Computed values

| formula | space group | system | theory | remark | result | lab value |
|---|---|---|---|---|---|---|
| FeRhNi2 | I4/mmm | (100) surface, 7.1 Å film | HSE06 hybrid DFT | doubtful: it includes the strain energy of another functional's geometry | surface energy 2.14 J/m2 | - |
| Y2P | R-3m | - | r²SCAN+rVV10 | - | energy above hull 67 meV/atom; cohesive energy 5.27 eV/atom; density 4.21 g/cm³ | - |
| Ag$_2$HgGeTe$_3$S | No. 8 | hole-type charge carriers | HSE06 with spin–orbit coupling | - | highest power factor over relaxation time (300 K) 7.6 ×10¹⁰ W/(m K² s); highest power factor over relaxation time (600 K) 25 ×10¹⁰ W/(m K² s); highest power factor over relaxation time (900 K) 44 ×10¹⁰ W/(m K² s) | - |
| Mg2NF | I41/amd | V on Mg's site | r²SCAN with HSE06 band edges | - | unpaired electrons (charge +3) 0.00; unpaired electrons (charge +2) 1; unpaired electrons (charge 0) 3 | - |
| amorphous Zn64Si28In8 oxide | - | - | r²SCAN with HSE06's shift | a learned potential made the glass | refractive index at 633 nm 1.813 | - |
| Hf6NbN8 | Fm-3m | - | r2SCAN meta-GGA | - | density 11.78 g/cm³; energy above competing phases 46 meV/atom; cohesive energy 7.35 eV/atom; states at Fermi level 0.26 per eV per atom | - |
| Hf4VFe5 | P4/mmm | - | r2SCAN meta-GGA | - | sizes of spin moments (with spin-orbit coupling, V) 1.73 μB; net spin moment (with spin-orbit coupling) 2.41 μB per formula unit | - |
| rhombohedral CaCO$_3$(10$\bar{1}$4)/tetragonal AgAlS$_2$(110) interface | - | - | r²SCAN+rVV10 | - | work of separation 1.02 J/m²; shortest distance across 1.81 Å; interface dipole -1.38 eV | - |
| TaVCo$_2$Sn$_2$ | No. 6 | - | r2SCAN meta-GGA | - | volume 16.6 Å³/atom | - |
| 3R beta-CuCNS | No. 160 | - | DFT (PBEsol) | - | onset of strong absorption (10 per μm) 3.212 eV; reflectance at 589 nm 20.19 %; refractive index at 589 nm 2.632; extinction coefficient at 589 nm 0.000; refractive index at 193 nm 1.894; extinction coefficient at 193 nm 0.626 | - |
| NbWPt$_2$Te$_8$ | No. 25 | - | OFR2 | - | density of states within about 0.4 eV of the Fermi level 0.489 states/eV per atom | - |
| Ca$_2$ZnBiSb | No. 59 | - | HSE06 hybrid DFT | - | calculated least direct gap 0.30 eV; calculated band gap with spin-orbit coupling 0.17 eV; calculated least direct gap with spin-orbit coupling 0.26 eV | - |
| P42/mnm ZnF2(100) on Fm-3m CaO(100) | - | - | r²SCAN+rVV10 | - | work of separation 0.363 J/m²; shortest distance across 2.47 Å; interface dipole 0.786 eV | - |
| Sc$_2$CuAgSn$_2$ | No. 156 | - | r2SCAN meta-GGA | - | states at the Fermi level per eV per atom of its element (Sc 3d) 0.32; states at the Fermi level per eV per atom of its element (Cu 3d) 0.038; states at the Fermi level per eV per atom of its element (Ag 4d) 0.028; states at the Fermi level per eV per atom of its element (Sn 5s) 0.003; states at the Fermi level per eV per atom of its element (Sn 5p) 0.069 | - |
| Ag$_2$S$_3$ | No. 43 | conduction electrons | r²SCAN with spin–orbit coupling | The undoped crystal's own electrons and holes change the coefficient by 10 μV/K or more up to 10¹⁸ per cm³ at 900 K, and the second set's often at heavier doping and lower temperature too. Those values hang on the gap, and on giving electrons and holes the same relaxation time. r2SCAN usually makes a gap too narrow. HSE06 gives these bands a gap of 1.71 eV | Seebeck coefficient at 300 K (doping 1e+18 per cm³) -521 μV/K; Seebeck coefficient at 300 K (doping 1e+19 per cm³) -327 μV/K; Seebeck coefficient at 300 K (doping 1e+20 per cm³) -157 μV/K; Seebeck coefficient at 300 K (doping 1e+21 per cm³) -61 μV/K | - |
| GdIr3C | Pm-3m | - | r2SCAN meta-GGA | doubtful: it includes the strain energy of another functional's geometry | formation energy -0.21 eV/atom | - |
| Ta$_6$FeRu | No. 139 | - | r2SCAN meta-GGA | - | nearest neighbours (Ta–Fe) 2.74 Å; nearest neighbours (Ta–Ru) 2.74 Å; nearest neighbours (Ta–Ta) 2.83 Å | - |
| Rb3LuSb2O6 | P-3m1 | - | HSE06 hybrid DFT | - | calculated least direct gap 4.11 eV; calculated band gap with spin-orbit coupling 3.72 eV; calculated least direct gap with spin-orbit coupling 4.05 eV | - |
| AcMg$_2$Pt | No. 63 | - | r2SCAN meta-GGA | - | volume 24.9 Å³/atom | - |
| K$_3$NaMo$_2$O$_8$ | No. 15 | - | r2SCAN meta-GGA | - | volume 16.9 Å³/atom | volume = 17.14 Å³/atom (290 K, diffraction) |
| Os$_3$Au/a-SiO$_2$ interface | - | - | r²SCAN with HSE06 band edges | a learned potential made the glass; doubtful | hole barrier 4.701 eV | - |
| CuInGeS$_4$ | No. 82 | - | r2SCAN meta-GGA | - | bulk over shear modulus 1.94; longitudinal sound speed 4.29 km/s; transverse sound speed 2.37 km/s; mean sound speed 2.64 km/s; Debye temperature 279 K; minimum lattice thermal conductivity 0.63 W/(m K) | - |
| TiCo$_7$ | No. 187 | - | MACE-MPA-0 (machine-learned potential) | - | elastic constant C44 53.27 GPa; Poisson's ratio (Hill average) 0.334; longitudinal speed of sound in a polycrystal 5.637 km/s; transverse speed of sound in a polycrystal 2.817 km/s; elastic Debye temperature 419.3 K | - |
| Mg$_2$Ru$_5$B$_4$ | No. 55 | - | DFT (PBEsol) | - | plasma energy 3.2 eV; root mean square Fermi speed 0.33 ×10⁶ m/s; states of both spins at Fermi level 0.40 per eV per atom; electron phonon coupling lambda 0.29; transport electron phonon coupling 0.28; phonon energy below which half of the transport coupling lies 22 meV | - |
| Cs$_2$AmO$_4$ | No. 139 | - | r2SCAN meta-GGA | - | calculated least direct gap 0.69 eV; calculated band gap with spin-orbit coupling 0.36 eV | - |
| Hf$_3$CoGe$_3$ | No. 12 | - | r2SCAN meta-GGA | - | states at Fermi level with spin-orbit coupling 0.40 per eV per atom | - |
| SnGe$_2$SiS$_8$ | No. 81 | - | DFT (PBEsol) | - | long-wavelength refractive index (mean over directions) 2.447; birefringence (extraordinary less ordinary index) 0.080 | - |
| amorphous Zr56Hf44 oxide | - | - | r²SCAN+rVV10 | a learned potential made the glass | mean Born charge (Hf) 5.04 e; mean Born charge (O) -2.55 e; mean Born charge (Zr) 5.15 e | - |
| CaAl2GeO6 | C2/c | - | r2SCAN meta-GGA | has imaginary modes | most imaginary phonon frequency -24 cm-1; highest phonon frequency 927 cm-1; highest longitudinal phonon frequency at gamma 927 cm-1 | - |
| C$_3$H$_{20}$Cl$_2$N$_2$O$_5$Pt | No. 2 | - | r²SCAN+D3(BJ) | - | lattice constant a 6.302 Å; lattice constant c 13.11 Å; density 2.440 g/cm³; mean distance to the nearest neighbour 1.136 Å; shortest distance from Pt to its first shell of neighbours 2.002 Å; longest distance from Pt to its first shell of neighbours 2.590 Å | a = 6.197, b = 8.163, c = 12.978 Å (single crystal, 150 K, single-crystal X-ray diffraction, on the paper's own axes) |
| NaTlFe$_2$Se$_4$ | No. 5 | using the NaTlFe$_2$S$_4$ cell parameters | DFT (PBEsol) | - | largest spin moment on one atom 2.235 μB | - |
| SnGe(PO$_4$)$_2$ | No. 12 | hole-type charge carriers | r²SCAN with spin–orbit coupling | - | highest power factor over relaxation time (300 K) 17 ×10¹⁰ W/(m K² s); highest power factor over relaxation time (600 K) 30 ×10¹⁰ W/(m K² s); highest power factor over relaxation time (900 K) 34 ×10¹⁰ W/(m K² s) | - |